First-principles data

rock-salt SrO, at 6 GPa by rigid-ion Morse (force field) → mean atomic volume 15.9 Å^3/atom [experiment: SrO (Fm-3m) at ambient pressure: volume = 17.18 Å³/atom (diffraction)]